First-principles data

Task: estimate the r²SCAN result for SrIrF6 (space group R-3).
Answer: mean atomic volume 16 Å^3/atom

Q: What does r²SCAN give for monoclinic Ag₂Se₃Si (space group #14)?
A: The mean atomic volume is 24 Å^3/atom.

Q: What does HSEsol give for cubic Co₂MnSn (space group #225)?
A: The mean atomic volume is 14 Å^3/atom.
When it is measured, the volume is 13.57 Å³/atom (diffraction).

Q: What does PET-OMAD-S (machine-learned potential) give for tetragonal GeMgTa (space group #129)?
A: The mean atomic volume is 18 Å^3/atom.